Calculated properties

Formula & Symmetry & experiment & Functional & Remark & Result \\
\hline
Ba2 In1 O6 Ru1 & P-3m1 & - & r2SCAN and PBEsol+U & has imaginary modes & high-frequency dielectric constant ε$_∞$ 6.11; refractive index 2.47; birefringence Δn 0.068; sub-bandgap reflectance 0.180; electronic polarizability 21.7 Å³ per formula unit; highest polar LO phonon frequency 768 cm⁻¹ \\
Al1 H5 Sr1 & Pbcm & - & r2SCAN & - & high-frequency dielectric constant ε$_∞$ 4.22; ionic dielectric constant ε$_{ion}$ 9.46; refractive index 2.05; birefringence Δn 0.063; sub-bandgap reflectance 0.119; electronic polarizability 8.97 Å³ per formula unit \\
As1 Cu1 F7 & Imma & - & r2SCAN and HSE06 & - & high-frequency dielectric constant ε$_∞$ 1.98; ionic dielectric constant ε$_{ion}$ 2.61; refractive index 1.41; birefringence Δn 0.057; sub-bandgap reflectance 0.029; electronic polarizability 7.42 Å³ per formula unit \\
S2 Sn1 & R-3m & S2 Sn1 (CdI2 type, P-3m1): size of the birefringence 0.69 (single crystal, at 690 nm); S2 Sn1 (P-3m1): electronic permittivity 7.6 (in the basal plane), refractive index 2.16 (at 589 nm, least principal value) & r2SCAN and r2SCAN+rVV10 & - & high-frequency dielectric constant ε$_∞$ 6.58; ionic dielectric constant ε$_{ion}$ 6.33; refractive index 2.57; birefringence Δn 0.495; sub-bandgap reflectance 0.193; electronic polarizability 10.8 Å³ per formula unit \\